## potassium phosphinate (KH2PO2) (No. 15)
HSE06 results
clamped-ion dielectric permittivity ε(∞): 2.26
index of refraction (n): 1.50
birefringence Δn: 0.023
normal-incidence reflectivity from ε_∞: 0.040
electronic polarizability α_e: 5.96 Å³ per formula unit

## hafnium titanate (HfTiO4) (No. 109)
r2SCAN results
clamped-ion dielectric permittivity ε(∞): 5.57
index of refraction (n): 2.36
birefringence Δn: 0.157
normal-incidence reflectivity from ε_∞: 0.164
electronic polarizability α_e: 9.93 Å³ per formula unit
largest ω_LO among the polar modes: 759 cm^-1
experimental value: HfTiO4 (orthorhombic, Pbcn): refractive index 2.08 (film, at 550 nm, as deposited, XPS Hf:Ti 0.48:0.52)

## Sr3Ga4O9 (No. 2)
r²SCAN0 results
clamped-ion dielectric permittivity ε(∞): 2.88
frequency of the lowest-lying optic mode at the zone centre: 64 cm^-1
highest phonon frequency at Γ with the non-analytical term correction: 802 cm^-1

## Ta2VF12 (No. 2)
r²SCAN+U+rVV10 and HSE06 results
clamped-ion dielectric permittivity ε(∞): 2.33
ε_ionic: 2.63
index of refraction (n): 1.53
birefringence Δn: 0.014
normal-incidence reflectivity from ε_∞: 0.043
electronic polarizability α_e: 14.7 Å³ per formula unit

## CaScF5 (No. 71)
r2SCAN results
clamped-ion dielectric permittivity ε(∞): 2.08
index of refraction (n): 1.44
birefringence Δn: 0.035
normal-incidence reflectivity from ε_∞: 0.033
electronic polarizability α_e: 7.03 Å³ per formula unit
largest ω_LO among the polar modes: 669 cm^-1

## ilmenite-type lithium metatantalate (No. 148)
HSE06 results
clamped-ion dielectric permittivity ε(∞): 3.70
index of refraction (n): 1.92
birefringence Δn: 0.292
normal-incidence reflectivity from ε_∞: 0.100
electronic polarizability α_e: 6.32 Å³ per formula unit
experimental value: LiTaO3 (R3c): electronic permittivity 4.527 (single crystal, along c, 300 K, polarized infrared reflectivity), refractive index 2.18 (single crystal, at 633 nm, listed as n0), size of the birefringence 0.002 (at 632.8 nm)

## Hg2As3Br (No. 15)
HSE06 results
clamped-ion dielectric permittivity ε(∞): 10.8
index of refraction (n): 3.29
birefringence Δn: 0.316
normal-incidence reflectivity from ε_∞: 0.285
electronic polarizability α_e: 27.9 Å³ per formula unit

## MgCd2ZnTe4 (No. 82)
HSE06 results
clamped-ion dielectric permittivity ε(∞): 6.51
index of refraction (n): 2.55
birefringence Δn: 0.014
normal-incidence reflectivity from ε_∞: 0.191
electronic polarizability α_e: 40.2 Å³ per formula unit

## CsCl-type rubidium bromide
HSE06 results
clamped-ion dielectric permittivity ε(∞): 2.78
index of refraction (n): 1.67
birefringence Δn: 0.000
normal-incidence reflectivity from ε_∞: 0.063
electronic polarizability α_e: 6.02 Å³ per formula unit
experimental value: RbBr (Fm-3m): refractive index 1.553 (powder, at 589 nm, grain immersion in white light); RbBr (rock-salt, Fm-3m): electronic permittivity 2.33 (square of optical refractive index)

## CaCuN (No. 131)
r2SCAN results
clamped-ion dielectric permittivity ε(∞): 10.5
ε_ionic: 6.32
index of refraction (n): 3.23
birefringence Δn: 0.715
normal-incidence reflectivity from ε_∞: 0.278
electronic polarizability α_e: 8.23 Å³ per formula unit

## barium rhenium hydride (BaReH9) (No. 63)
r2SCAN results
clamped-ion dielectric permittivity ε(∞): 3.56
ε_ionic: 7.18
index of refraction (n): 1.89
birefringence Δn: 0.042
normal-incidence reflectivity from ε_∞: 0.094
electronic polarizability α_e: 12.4 Å³ per formula unit

## KGdGeS4 (No. 4)
r²SCAN+rVV10 and HSE06 results
clamped-ion dielectric permittivity ε(∞): 4.43
ε_ionic: 4.94
index of refraction (n): 2.10
birefringence Δn: 0.274
normal-incidence reflectivity from ε_∞: 0.127
electronic polarizability α_e: 22.3 Å³ per formula unit